Calculations on Pm-3m LuPd(111) on Fm-3m K2SiF6(111) with r2SCAN+rVV10 (remark: this method failed a lab check: work of separation) yield an ideal work of separation of 0.30 J/m^2.
Calculations on an IrSi/InP (110) Schottky contact with r2SCAN with HSE06 band edges (remark: this method failed a lab check: a barrier's change between two contacts on one III–V crystal; this method failed a lab check: a barrier's change between two nitrides or other such compounds on Si or Ge) yield an Ec − EF at the interface of 0.32 eV and an EF − Ev at the interface of 1.01 eV.
With r2SCAN+rVV10, we obtain for RbScTe2 (space group I4/mcm, no. 140) a volume of 37 Å³/atom.
Calculations on EuB6 (space group Pm-3m, no. 221) with LAK yield a C33 of 449 GPa, a C44 of 73.2 GPa and a C66 of 73.2 GPa. Measurements on EuB6 (Pm-3m) find a C44 of 60 GPa (single crystal, 200 K, ultrasonic).
Calculations on VMnFe (space group P3m1, no. 156) with r2SCAN yield a ⟨ε2^inter⟩ (800–2500 nm) of 37.
Calculations on TbCu4In (space group F-43m, no. 216) with r2SCAN + spin-orbit coupling (remark: The undoped crystal's own electrons and holes change the coefficient by 10 μV/K or more up to 10²⁰ per cm³ at 300 K, up to 10²¹ at 600 K and up to 10²¹ at 900 K, and the second set's often at heavier doping and lower temperature too. Those values hang on the overlap, and on giving electrons and holes the same relaxation time. r2SCAN can close a real gap. In the DFT code and without spin-orbit coupling, HSE06 gives these bands no gap) yield a number density of carriers of each sign without doping at 300 K of 6.7e+19 cm⁻³, a number density of carriers of each sign without doping at 600 K of 9.9e+19 cm⁻³ and a number density of carriers of each sign without doping at 900 K of 1.6e+20 cm⁻³.
With optB88-vdW, we obtain for V5Ge3 (space group I4/mcm, no. 140) a V spin magnetic moment ms of 0.00 Bohr magnetons.
With BEEF-vdW, we obtain for BaSi2 (space group P6/mmm, no. 191) (under uniaxial strain of +1% in the [11-20] direction) a volume of 25 Å³/atom. When unstrained BaSi2 (P6/mmm) is measured, the volume is 26.87 Å³/atom (diffraction).
Calculations on La2RuIr3Sb4 (space group P-4m2, no. 115) with r2SCAN yield an occupation n_5d per Ir atom of 8.2, an occupied Ir 5d band center relative to the Fermi level of -3.10 eV, an occupation n_5s per Sb atom of 1.5, an occupied Sb 5s band center relative to the Fermi level of -10.50 eV, an occupation n_5p per Sb atom of 3.2 and an occupied Sb 5p band center relative to the Fermi level of -4.32 eV.
Calculations on InS (space group P63/mmc, no. 194) (at a temperature of 300 K) with r2SCAN+rVV10 yield a lattice thermal conductivity of 10 W m-1 K-1, a phonon thermal conductivity of the isotopically pure crystal of 10 W m-1 K-1, a lattice thermal conductivity at a crystallite size of 100 nm of 5.6 W m-1 K-1, a lattice thermal diffusivity αL of 7.0 mm²/s, a volumetric heat capacity at constant volume of 1.46 MJ/(m³ K) and a mode-heat-capacity-weighted average anharmonic linewidth as a percentage of frequency of 0.71.
With r2SCAN, we obtain for ScAg2 (space group I4/mmm, no. 139) a highest lattice vibrational frequency of 247 cm-1, an average phonon frequency ⟨ω⟩ of 136 cm-1, a Debye temperature θD from the average phonon frequency of 260 K, a width of the largest phonon bandgap of 31 cm-1, a ZPVE of 25.2 meV per atom and a constant-volume specific heat (Cv, 298 K) of 0.275 J g⁻¹ K⁻¹.
Calculations on GaAl2NP2 (space group Imm2, no. 44) (at p = 3 GPa) with PBEsol+D3(BJ) yield a volume of 16 Å³/atom.
Calculations on Fe7SnAl4 (space group P-3m1) with HSE06 yield a volume of 14 Å³/atom.
Calculations on holes in Ag2Mo2O7 (space group P-1) with HSE06 + spin-orbit coupling yield a Seebeck coefficient at 900 K and a carrier concentration of 1e+18 cm⁻³ of 804 μV K⁻¹, a Seebeck coefficient at 900 K and a carrier concentration of 1e+19 cm⁻³ of 605 μV K⁻¹, a Seebeck coefficient at 900 K and a carrier concentration of 1e+20 cm⁻³ of 407 μV K⁻¹ and a Seebeck coefficient at 900 K and a carrier concentration of 1e+21 cm⁻³ of 214 μV K⁻¹.
With r2SCAN+rVV10, we obtain for C10H8F3NO (space group P-1, no. 2) a Vzz at the O nucleus of -15.5 ×10²¹ V/m², a η of the EFG at O of 0.16, an unsigned quadrupole coupling constant (QCC) of O of 9.58 MHz, a maximum oxygen nuclear quadrupole resonance (NQR) frequency of 2.86 MHz, a Vzz at the N nucleus of -7.35 ×10²¹ V/m² and a η of the EFG at N of 0.05.
With HSE06, we obtain for NaMg2V3O10 (space group P-1, no. 2) a clamped-ion dielectric permittivity ε(∞) of 3.32, an optical index n of 1.82, a Δn of 0.104, a below-gap reflectance of 0.085 and an αel of 20.9 Å³ per formula unit.
With vdW-DF-cx, we obtain for Ni2CuIn (space group P4/mmm, no. 123) a formation energy per atom of 0.0 eV/atom.
With r2SCAN shifted to the HSE06 gap, we obtain for Li4RuTcO6 (space group C2) a theoretical E_onset − Eg of 0.02 eV, a direct absorption onset at α = 10 μm⁻¹ of 2.64 eV, an α_direct at λ = 589 nm of 0.00 per μm and a limiting efficiency of a 0.5-micrometre-thick solar cell based on the direct absorption spectrum of 16.3 %.
With r2SCAN, we obtain for Y4ZrN5 (space group I4/m, no. 87) a formation energy per atom of -2.0 eV/atom.
Calculations on GaAl5 (space group P63/mmc, no. 194) with r2SCAN yield a K0 of 87 GPa.
With r2SCAN, we obtain for Li4Ho3TmS8 (space group R-3m, no. 166) an energy spacing of the two uppermost valence bands of 0.04 eV.
With r2SCAN + spin-orbit coupling, we obtain for n-type carriers in Li2CaTa2O7 (space group Cmcm, no. 63) a (PF/τ)_max (300 K) of 9.9 ×10¹⁰ W/(m K² s), a (PF/τ)_max (600 K) of 23 ×10¹⁰ W/(m K² s) and a (PF/τ)_max (900 K) of 36 ×10¹⁰ W/(m K² s).
Calculations on Sr2SnO2SeS (space group Cm) (+0.5% biaxial strain in the (100) plane) with PBEsol (remark: without LO-TO splitting) yield a top zone-centre optical mode of 575 cm-1.
With r2SCAN, we obtain for a dilute Cu solute in TcOs3 (space group P63/mmc) a ΔH_sol(Cu) of 1.08 eV, a ΔH_sol(Cu) at saturation of 1.08 eV, a relaxation volume of the Cu solute of -1.6 Å^3 and a change in heat of solution ΔH_sol on going from the elemental reference to saturation of 0.00 eV.
With r2SCAN+rVV10 with HSE06 band edges, we obtain for the InP (111)B/SrCaGe (001) heterojunction a valence band step from SrCaGe to InP of -1.09 eV and a conduction band step from SrCaGe to InP of -0.560 eV.
With r2SCAN, we obtain for LiInRh4O8 (space group F-43m) a pressure derivative of the band gap of 5.2 meV/GPa, a theoretical ∂Eg/∂(ln V) of -0.86 eV, a theoretical derivative of the smallest direct gap with respect to ln V of -0.86 eV and a bulk modulus of 165 GPa.
Calculations on LaGaF6 (space group R-3) (on the lattice of LaRhF6) with HSE06+BSE (remark: doubtful) yield an Eb (lowest direct exciton) of 3.074 eV, a lowest bright exciton energy of 6.357 eV and a RI at 589 nm (incl. excitons) of 1.476.
With r2SCAN+rVV10, we obtain for Pnma Ru4Si3(001) on R-3m NaScO2(10-14) (remark: this method failed a lab check: work of separation) an ideal work of separation of 1.31 J/m^2.
Calculations on the point defect C_{O} in melt-quenched amorphous Sn33.33O66.67 (at.%) (site-to-site average) with HSE06 (remark: this method missed its lab check; a learned potential made the glass; only 3 of 6 sites gave a value) yield an ε_vert(0→+1) − E_VBM of 1.10 eV and a vertical (Franck–Condon) 0 → +1 transition level below the CBM of 1.18 eV.
With r2SCAN+rVV10, we obtain for melt-quenched amorphous Sb10Te21Se69 (remark: a learned potential made the glass; this method failed its lab check; its conductivities tend to be low) an Allen-Feldman thermal conductivity at 100 K of 0.131 W m-1 K-1, an Allen-Feldman thermal conductivity at 150 K of 0.137 W m-1 K-1, an Allen-Feldman thermal conductivity at 200 K of 0.139 W m-1 K-1, an Allen-Feldman thermal conductivity at 250 K of 0.140 W m-1 K-1, an Allen-Feldman thermal conductivity at 400 K of 0.141 W m-1 K-1 and an Allen-Feldman thermal conductivity at 500 K of 0.141 W m-1 K-1.
With r2SCAN+rVV10, we obtain for GeSeS (space group P21/c) a conduction-band effective mass of 0.66 m₀.
Calculations on YNi2GaSi (space group P4/nmm) with r2SCAN yield an ωp of 4.8 eV, a Fermi-surface rms of the electron group velocity of 0.49 ×10⁶ m/s, a density of states at the Fermi level for both spins of 0.58 per eV per atom, a λep of 0.43, a transport electron-phonon coupling constant of 0.46 and a phonon energy ħω where cumulative λtr(ω) reaches λtr/2 of 16 meV.